First-principles data

[r2SCAN+U] triclinic CrO6ScV2 (space group P1, No. 1): electron mass (at 20° from c) = 23 m_e, electron mass (at 13° from [110]) = 38 m_e
[DFT-PBEsol] monoclinic In2O7Si2 (space group C2/m, No. 12), -0.8% uniaxial deformation along [010] (remark: without LO-TO splitting): highest zone-center phonon = 1120 cm⁻¹; vs measured: unstrained In2O7Si2 (C2/m): highest zone-centre phonon = 1175 cm⁻¹ (infrared spectroscopy)
[DFT-r2SCAN] tetragonal HfNiRh4Zn2 (space group P4/mmm, No. 123) (remark: metallic, and in good metals electrons carry most of the heat): bulk over shear modulus = 2.29, longitudinal sound speed = 5.30 km/s, transverse sound speed = 2.78 km/s, mean sound speed = 3.11 km/s, Debye temperature = 385 K, minimum lattice thermal conductivity = 1.0 W/(m K)
[r2SCAN+U] hexagonal CaCo12O19 (space group P63/mmc, No. 194): energy above hull = 42 meV/atom, density = 5.88 g/cm³
[DFT-HSE06] tetragonal BiCl6Tl3 (space group P42/m, No. 84), (101) slab, half a layer of Tl termination above Cl and Tl, from the bulk band edges: surface ionization energy = 6.71 eV
[PET-OMat-S (machine-learned potential)] α-Ti (space group P63/mmc, No. 194) (remark: without LO-TO splitting): highest zone-center phonon = 241 cm⁻¹
[SCAN+rVV10] A15 AuZr3: density of states within about 0.4 eV of the Fermi level = 0.911 states/eV per atom
[r2SCAN+rVV10] rhombohedral BaO7Pd3 (space group R-3, No. 148): theoretical band gap = 1.37 eV
[r2SCAN + SOC] tetragonal Fe5HfTa4 (space group P4/mmm, No. 123): magnetic anisotropy field = 12 T, magnetic hardness parameter = 4.29, bound on the energy product = 22 kJ/m³, spin magnetisation = 0.33 T
[DFT-HSE06] tetragonal Ga4GeSb2Te (space group I-4, No. 82): theoretical band gap = 0.99 eV
[DFT (LDA)] monoclinic O2Te (space group C2/c, No. 15): theoretical band gap = 2.58 eV; vs measured: O2Te (amorphous): optical gap = 3.79 eV (UV optical absorption)
[DFT-r2SCAN] hexagonal GeSn3Y5 (space group P63/mcm, No. 193): absorption of a small sphere in water (400 to 700 nm) = 17 μm²/μm³, absorption of a small sphere in water (700 to 1350 nm) = 6.2 μm²/μm³
[DFT-r2SCAN] orthorhombic Ge3MnNi2 (space group Cmmm, No. 65): magnetic moment = 0.00 μB per atom
[DFT-HSE06] triclinic F10HPPb2 (space group P-1, No. 2), (10-1) slab, 2 F termination above F, from the bulk band edges: surface electron affinity = 2.00 eV
[DFT-r2SCAN] tetragonal Br2Cu3O4Ra2 (space group I4/mmm, No. 139): nearest neighbours (Cu–O) = 1.91 Å, nearest neighbours (Ra–O) = 2.87 Å, nearest neighbours (Ra–Br) = 3.37 Å
[r2SCAN+rVV10] CsCl-type AlSc, (110) slab: work function = 3.81 eV